Table 8. First ionization energy of some elements
Element	IE (eV)
Cm	5.99
Bk	6.20
Cf	6.28
Es	6.37
No	6.63
Lr	4.96